First-principles data

We ran r2SCAN meta-GGA on Ba2YO3Br (P4/nmm) and found that its electron eff. mass (ab plane) is 0.54 mₑ and its electron m* (∥ c) is 5.1 mₑ. When TiIr<sub>4</sub>Ge<sub>3</sub> (No. 139) is calculated with HSE06 hybrid DFT, the formation energy is -0.3 eV/atom. We ran r2SCAN meta-GGA on TiTa<sub>2</sub>C<sub>3</sub> (No. 71) and found that its interband contribution to ε<sub>2</sub> at 3 eV is 8.0 and its interband contribution to ε<sub>2</sub> at 5 eV is 11. When Ni<sub>8</sub>Al<sub>2</sub>Si (No. 12) is calculated with r2SCAN meta-GGA, the orbital-resolved DOS at E<sub>F</sub> for Ni 3d (eV⁻¹ per Ni atom) is 0.86, the orbital-resolved DOS at E<sub>F</sub> for Al 3p (eV⁻¹ per Al atom) is 0.26 and the orbital-resolved DOS at E<sub>F</sub> for Si 3p (eV⁻¹ per Si atom) is 0.28. We ran DFT-LDA on AgInTe2 (R3m) and found that its cell volume per atom is 32 Å³/atom. Experimentally, AgInTe2 (I-42d) has a volume of 33.02 Å³/atom (diffraction). When HgZn7S6Te2 (P3m1) is calculated with GW (G0W0 from r2SCAN), the calculated E<sub>g</sub> is 1.2 eV. We ran r2SCAN meta-GGA on AmP<sub>2</sub>O<sub>7</sub> (No. 29) and found that its number of 6d electrons per americium atom in filled states is 1.3, its normalized first moment of the occupied Am 6d projected density of states about the VBM is -4.07 eV, its number of 5f electrons per americium atom in filled states is 5.8, its normalized first moment of the occupied Am 5f projected density of states about the VBM is -1.14 eV, its number of 3p electrons per phosphorus atom in filled states is 1.1 and its normalized first moment of the occupied P 3p projected density of states about the VBM is -5.52 eV. We ran r2SCAN meta-GGA on Ti<sub>3</sub>AlO (No. 221) and found that its number of 3d electrons per titanium atom in filled states is 2.9, its DOS-weighted average of E − E<sub>F</sub> over occupied Ti 3d states is -1.81 eV, its number of 3p electrons per aluminum atom in filled states is 2.6, its DOS-weighted average of E − E<sub>F</sub> over occupied Al 3p states is -2.72 eV, its number of 2p electrons per oxygen atom in filled states is 4.9 and its DOS-weighted average of E − E<sub>F</sub> over occupied O 2p states is -7.88 eV. We ran optB88-vdW on LiHfRhPb (No. 216) and found that its Voigt–Reuss–Hill shear modulus is 47.72 GPa, its isotropic Young's modulus in the Voigt–Reuss–Hill (VRH) scheme is 125.7 GPa, its elastic tensor component C<sub>11</sub> is 156.8 GPa, its elastic tensor component C<sub>12</sub> is 92.81 GPa and its elastic tensor component C<sub>44</sub> is 62.42 GPa. When ordered MgTe<sub>0.8</sub>S<sub>0.2</sub> (No. 156) is calculated with r2SCAN+rVV10, the C<sub>11</sub> is 59.7 GPa, the C<sub>12</sub> is 33.1 GPa, the C<sub>13</sub> is 29.0 GPa, the C<sub>33</sub> is 66.2 GPa, the C<sub>44</sub> is 11.5 GPa and the C<sub>14</sub> is -0.5 GPa. We ran r2SCAN meta-GGA on Ag2PdGaF6 (P-1) and found that its shear modulus of elasticity is 20.1 GPa, its modulus of elasticity is 54.9 GPa, its Poisson's ratio ν is 0.37, its theoretical density is 6.36 g cm⁻³, its K is 66.1 GPa and its A<sub>U</sub> is 2.0. When Na<sub>2</sub>RuO<sub>3</sub> (No. 15) is calculated with r2SCAN meta-GGA, the net magnetic moment μ is 0.0 Bohr magnetons per atom.